Calculated properties

| compound | space group | case | method | remark | calculated band gap [eV] | lab value |
|---|---|---|---|---|---|---|
| CaF2-type PtAl2 | - | -1.2% uniaxial strain along [111] | hybrid DFT (HSE06) | - | 0.00 | unstrained PtAl2 (Fm-3m): band gap = 0 eV (a metal, no gap) |
| hexagonal LaInO3 | P63/mmc, no. 194 | - | LAK | - | 2.87 | - |
| orthorhombic Cs2HgSn3Se8 | P212121, no. 19 | on the r2SCAN+rVV10 structure | hybrid DFT (HSE06) | - | 1.87 | band gap = 1.96 eV (orthorhombic) |
| trigonal CsLiRuF6 | P312, no. 149 | - | hybrid DFT (HSE06) | - | 2.56 | - |
| YTaNi2Sn2 | Pmn21 | - | hybrid DFT (HSE06) | - | 0.44 | - |
| monoclinic Ag2NiO2 | C2/m, no. 12 | - | hybrid DFT (HSE06) | - | 0.00 | band gap = 0 eV (a metal, no gap) |
| monoclinic Cs2TeF7 | C2/c, no. 15 | - | hybrid DFT (HSE06) | - | 1.58 | - |
| orthorhombic Ca11InSb9 | Iba2, no. 45 | - | hybrid DFT (HSE06) | - | 1.36 | - |
| rhombohedral Ba3Rh2O9 | R-3c, no. 167 | - | hybrid DFT (HSE06) | - | 2.17 | - |
| tetragonal Mg2Ti2Ir2InAl | P-4m2, no. 115 | +1% biaxial strain in the (001) plane | hybrid DFT (HSE06) | - | 1.28 | - |
| SnGe6Si | Amm2 | - | TASK | - | 0.17 | - |
| tetragonal Pt8B3C | P422, no. 89 | on the lattice of Fe8B3C | hybrid DFT (HSE06) | - | 0.00 | - |
| VBe8Si7As12P4 | P1 | - | r²SCANh | - | 1.13 | - |
| hexagonal TaWCo4 | P63mc, no. 186 | - | hybrid DFT (HSE06) | - | 0.00 | - |
| B1 RbF | - | +1% uniaxial strain along [110] | HSEsol | - | 7.57 | unstrained RbF (Fm-3m): band gap = 10.3 eV |
| cubic HfNiRhGa | F-43m, no. 216 | - | DFT (r2SCAN) | - | 0.00 | - |
| C8H6CdCl2N4 | Cmcm | - | hybrid DFT (HSE06) | - | 3.21 | - |
| Cd3BeN2O | P4/mmm | - | DFT (PBEsol) | - | 0.00 | - |
| rhombohedral Sr3LuFeO6 | R-3c, no. 167 | - | hybrid DFT (HSE06) | - | 3.42 | - |
| monoclinic Y4HfZrN6 | C2/m, no. 12 | - | hybrid DFT (HSE06) | - | 0.00 | - |
| rhombohedral Zr2Al4C5 | R-3m, no. 166 | - | DFT (r2SCAN) | - | 0.00 | - |
| SmOF | Pnma | - | hybrid DFT (HSE06) | 4f levels left out | 6.72 | - |
| spinel ZnMn2O4 | - | - | r²SCAN0 | - | 4.10 | band gap = 1.7 eV (spinel, p-type) |
| tetragonal Tl2HgS4 | I-4, no. 82 | - | an optimally tuned hybrid with spin-orbit coupling | - | 1.14 | - |
| hexagonal Sn2TaNbSe4 | P-6m2, no. 187 | - | hybrid DFT (HSE06) | - | 0.00 | - |
| orthorhombic BaCaPb4 | Pnma, no. 62 | +1.5% biaxial strain in the (010) plane | hybrid DFT (HSE06) | - | 0.00 | - |
| monoclinic Eu2SiTe2S2 | P21/m, no. 11 | - | r²SCAN+rVV10 | - | 0.00 | - |
| rhombohedral Gd5Fe2B6 | R-3m, no. 166 | - | DFT (r2SCAN) | - | 0.00 | - |
| NaFeGaH6 | P312 | - | hybrid DFT (HSE06) | - | 3.44 | - |
| Sn4GeSe6 | Cc | - | hybrid DFT (HSE06) | - | 1.13 | - |
| monoclinic BaSrTiS4 | P21/m, no. 11 | - | hybrid DFT (HSE06) | - | 3.13 | - |
| cubic InAl3Sb4 | P-43m, no. 215 | - | hybrid DFT (HSE06) | - | 1.51 | - |